First-principles data

Sr2BN2Cl (space group Pnma), (201) surface, ending in Cl over Sr
functional: r²SCAN
empty surface states below conduction bottom: 1.06 eV
tensile surface stress averaged over directions: 0.5 N/m

tetragonal In₂AgCa₆ (space group P4₂/mnm)
functional: r2SCAN with the coupling to phonons
Sommerfeld coefficient γ in r2SCAN, with any correction for spin-orbit coupling: 6.95 mJ/(mol K²)

triclinic C₁₅H₁₂MoN₂O₆ (space group P-1)
functional: r2SCAN+rVV10 shifted to the HSE06 gap
calculated onset above band gap: 0.05 eV
onset of direct absorption at 10 per μm: 2.04 eV
efficiency of an ideal solar cell 0.5 μm thick by direct absorption: 23.6 %

NdCuSi (space group P63/mmc), (10-12) surface, ending in CuSi over 2 Nd
functional: r²SCAN
surface energy: 1.22 J/m2

hexagonal CdS(0001)A on Ge₂Sb₂Te₅(0001)
functional: r2SCAN+rVV10
work of separation: 0.369 J/m²
shortest distance across: 3.15 Å
interface dipole: 0.669 eV

trigonal PaH₂P₂O₆ (space group P-3m1)
functional: r2SCAN+rVV10
energy above hull: 0.0 meV/atom
cohesive energy: 5.58 eV/atom
density: 4.31 g/cm³
formation energy with spin-orbit coupling: -2.330 eV/atom

orthorhombic VZn₂N₃ (space group Cmc2₁)
functional: r²SCAN
shear modulus: 67 GPa
Young's modulus: 178 GPa

tetragonal AlZnHfSc (space group P4mm)
functional: r²SCAN
shear modulus: 44.7 GPa
Young's modulus: 117 GPa
Poisson ratio: 0.31
density: 7.14 g/cm³
hydrostatic bulk modulus: 101 GPa
universal anisotropy index: 5.9

monoclinic Sn₅Co₂Lu₂La₂ (space group Cm)
functional: HSE06
calculated band gap: 0.00 eV

rhombohedral ZrScP₂ (space group R-3m), +1.2% axial strain in the [0001] direction
functional: r²SCAN
mean transverse strain: -0.346 %

rocksaline MoMgN₂
functional: HSE06
calculated smallest direct gap: 2.391 eV

orthorhombic AuYRbTe₃ (space group Cmcm)
functional: r2SCAN+rVV10
interband ε2 (0.5 eV): 15
interband ε2 (0.75 eV): 12
interband ε2 (1 eV): 4.9
interband ε2 (1.25 eV): 4.1
interband ε2 (1.5 eV): 1.8
interband ε2 (2 eV): 1.5

tetragonal Al₃AgAs₂Se₂ (space group P-4m2), holes
functional: HSE06 + SOC
highest power factor over relaxation time (300 K): 12 ×10¹⁰ W/(m K² s)
highest power factor over relaxation time (600 K): 31 ×10¹⁰ W/(m K² s)
highest power factor over relaxation time (900 K): 46 ×10¹⁰ W/(m K² s)

orthorhombic TlKSe₃ (space group Cmc2₁)
functional: r2SCAN+rVV10
mean Bader basin volume (K): 20.6 Å³
mean Bader basin volume (Tl): 31.3 Å³
mean Bader basin volume (Se): 31.2 Å³

trigonal Fe₈W₃Hf (space group P3m1)
functional: r2SCAN + SOC
spin magnetisation: 1.44 T

orthorhombic TeO₂ (space group Fdd2)
functional: PET-OMat-S+D3(BJ) (machine-learned potential)
remark: doubtful: it relaxed to a cell whose proportions differ from the given one's by over 8%
volume: 15.4 Å³/atom
experiment: TeO2 (P41212): volume 14.70 Å³/atom (diffraction)

Pt(SO4)2 (space group C2/m), holes
functional: HSE06 + SOC
remark: The holes are so heavy that they may hop rather than move in bands, which the calculation assumes
Seebeck coefficient at 300 K (doping 1e+18 per cm³): 789 μV/K
Seebeck coefficient at 300 K (doping 1e+19 per cm³): 591 μV/K
Seebeck coefficient at 300 K (doping 1e+20 per cm³): 392 μV/K
Seebeck coefficient at 300 K (doping 1e+21 per cm³): 189 μV/K

amorphous Fe81B14P5
functional: r²SCAN
remark: a learned potential made the glass
density: 7.300 g/cm³
mean coordination: 12.185
mean bond length: 2.496 Å
formation energy: 0.001 eV/atom

moganite (SiO₂), point defect N(O), at (0.21, 0.43, 0.69), Wyckoff 8f
functional: r2SCAN with HSE06 band edges
unpaired electrons (charge +1): 2
unpaired electrons (charge 0): 1
unpaired electrons (charge -1): 0.00

PbGe26Te27 (space group Fm-3m)
functional: HSEsol
density: 6.57 g/cm³
energy above competing phases: 35 meV/atom

rhombohedral SrC₂O₂N₂ (space group R3c), point defect Y(Sr), chemical potentials set by the host's decomposition products
functional: r2SCAN with HSE06 band edges
formation energy with Fermi level in mid gap: 0.79 eV

Ba2LaAl2P4 (space group C2/m)
functional: r2SCAN+rVV10
interband ε2 (3 eV): 7.0
interband ε2 (5 eV): 11

Heusler InPd₂Mg
functional: HSE06
remark: without LO-TO splitting
highest zone-center phonon: 242 cm-1

orthorhombic CuLaBaSe₃ (space group Cmcm), holes
functional: r2SCAN + SOC
Seebeck coefficient at 900 K (doping 1e+18 per cm³): 723 μV/K
Seebeck coefficient at 900 K (doping 1e+19 per cm³): 528 μV/K
Seebeck coefficient at 900 K (doping 1e+20 per cm³): 333 μV/K
Seebeck coefficient at 900 K (doping 1e+21 per cm³): 163 μV/K